NaLi3Be2F8 (Ima2) by r2SCAN => formation energy -3.27 eV per atom
trigonal Pt2Se3Te3Ti (P31m) by r2SCAN (remark: doubtful: it includes the strain energy of another functional's geometry) => formation energy -0.58 eV per atom
orthorhombic Au3Sr (Pnma) by r2SCAN => formation energy -0.61 eV per atom
tetragonal Cl2Fe2O5Sr3 (I4/mmm) by r²SCAN+U => formation energy -2.56 eV per atom
tetragonal Ir2NiPt (P4mm) by r2SCAN => formation energy 0.00 eV per atom
orthorhombic B2FeNi3 (Fmm2) by AM05 (remark: not the ground state; doubtful: it includes the strain energy of another functional's geometry) => formation energy -0.32 eV per atom
trigonal AgCoSn2 (P-3m1) by HSE06 => formation energy 0.19 eV per atom
orthorhombic Ca2CuS3 (Immm) by SevenNet-l3i5 (machine-learned potential) => formation energy -1.36 eV per atom
chalcopyrite CuFeS2 by revPBE => formation energy -0.34 eV per atom; vs observed: formation enthalpy = -194 kJ/mol, or -0.502 eV per atom (at 298.15 K, from equilibrium measurements)
triclinic Gd3La13O24 (P1) by r2SCAN => formation energy -3.68 eV per atom
Sc2CoAgC (P4/mmm) by r2SCAN => formation energy -0.40 eV per atom
hexagonal Al2CoHf3Zr3 (P-62m) by r2SCAN => formation energy -0.35 eV per atom
Cs2AcPu2O7 (P1) by r2SCAN => formation energy -2.96 eV per atom
ScCuSn (P63mc) by r2SCAN => formation energy -0.59 eV per atom
Tl2NbO3F (I4mm) by LDA (remark: doubtful: it relaxed to a cell whose proportions differ from the given one's by over 8%) => formation energy -2.32 eV per atom
triclinic F3GaRb (P-1) by r²SCAN+D3(BJ)-ATM+SOC => formation energy -2.81 eV per atom